With r2SCAN+rVV10, we obtain for Ca3Cu2 [Cmc21] an energy above hull of 0.0 meV/atom, a cohesive energy of 3.05 eV/atom, a states at Fermi level of 0.64 per eV per atom, an unenhanced Sommerfeld coefficient of 7.55 mJ/(mol K²) and a density of 3.01 g/cm³. With r2SCAN, we obtain for CuIn2Nb [P4/mmm] an energy above hull of 73 meV/atom, a cohesive energy of 3.81 eV/atom, a states at Fermi level of 0.23 per eV per atom, an unenhanced Sommerfeld coefficient of 2.16 mJ/(mol K²) and a density of 8.91 g/cm³. Calculations on KFeP [P4/nmm] (at 1.5 GPa) with PBEsol+DMFT yield an electronic heat capacity coefficient γ of 4.356 mJ/(mol K²). Calculations on SbVZr(0 0 1) surface [I4/mmm] (14.3 Å thick film) with PBEsol+DMFT yield an electronic heat capacity coefficient γ of 7.032 mJ/(mol K²). Calculations on AuGaSrZn2 [I4mm] with r2SCAN yield an energy above hull of 10 meV/atom, a cohesive energy of 2.69 eV/atom, a states at Fermi level of 0.45 per eV per atom, an unenhanced Sommerfeld coefficient of 5.35 mJ/(mol K²), a density of 7.78 g/cm³ and a formation energy with spin-orbit coupling of -0.493 eV/atom. Calculations on GeNiTi [P-62m] with PBEsol+DMFT yield an electronic heat capacity coefficient γ of 5.751 mJ/(mol K²). With r2SCAN, quasi-harmonic to first order, at constant pressure, with the electrons' part, if any, we obtain for Hf3ZrNb2Al2 [Pmmm] a heat capacity at constant pressure at 300 K by r2SCAN of 194.4 J/(mol K). Experimentally, CaHPO4·2H2O (Cc) has a standard entropy of 47.1 cal/(mol K) for CaHPO4(H2O)2 (298.15 K, heat capacity calorimetry). With r2SCAN+rVV10, we obtain for CaHPO4·2H2O [Cc] a vibrational entropy (50 K) of 10 J/(mol K), a vibrational entropy (100 K) of 42 J/(mol K), a vibrational entropy (200 K) of 112 J/(mol K), a vibrational entropy (298 K) of 173 J/(mol K), a vibrational entropy (600 K) of 317 J/(mol K) and a vibrational entropy (1000 K) of 446 J/(mol K). Experimentally, CoO2Pd (R-3m) has a Sommerfeld coefficient of 1.28 mJ/(mol K²). Calculations on delafossite CoO2Pd with PBEsol+DMFT yield an electronic heat capacity coefficient γ of 1.272 mJ/(mol K²). Calculations on Ca3Ge4In2 [C2/m] with r2SCAN yield an energy above hull of 72 meV/atom, a cohesive energy of 3.45 eV/atom, a states at Fermi level of 0.12 per eV per atom, an unenhanced Sommerfeld coefficient of 2.43 mJ/(mol K²) and a density of 4.85 g/cm³. Calculations on NbS3SeSn [P3m1] with PBEsol+DMFT yield an electronic heat capacity coefficient γ of 7.836 mJ/(mol K²). With PBEsol+DMFT, we obtain for Fe8MgV3 [R3m] an electronic heat capacity coefficient γ of 140.2 mJ/(mol K²). Calculations on FeRuScZr [F-43m] with PBEsol+DMFT yield an electronic heat capacity coefficient γ of 8.256 mJ/(mol K²). With r2SCAN, we obtain for CaGa4Rh2Ru [R-3m] an energy above hull of 46 meV/atom, a cohesive energy of 4.43 eV/atom, a states at Fermi level of 0.27 per eV per atom, an unenhanced Sommerfeld coefficient of 5.20 mJ/(mol K²) and a density of 7.73 g/cm³. Calculations on BiNiTaO6 [P42nm] with r2SCAN+U yield a vibrational entropy (50 K) of 12.6 J/(mol K), a vibrational entropy (100 K) of 45.9 J/(mol K), a vibrational entropy (200 K) of 118.8 J/(mol K), a vibrational entropy (298 K) of 180.9 J/(mol K), a vibrational entropy (600 K) of 316.8 J/(mol K) and a vibrational entropy (1000 K) of 426.6 J/(mol K). With r2SCAN, we obtain for WMnB [Pnma] an energy above hull of 4 meV/atom, a cohesive energy of 6.15 eV/atom, a states at Fermi level of 0.30 per eV per atom, an unenhanced Sommerfeld coefficient of 2.13 mJ/(mol K²), a density of 12.99 g/cm³ and a formation energy with spin-orbit coupling of -0.343 eV/atom.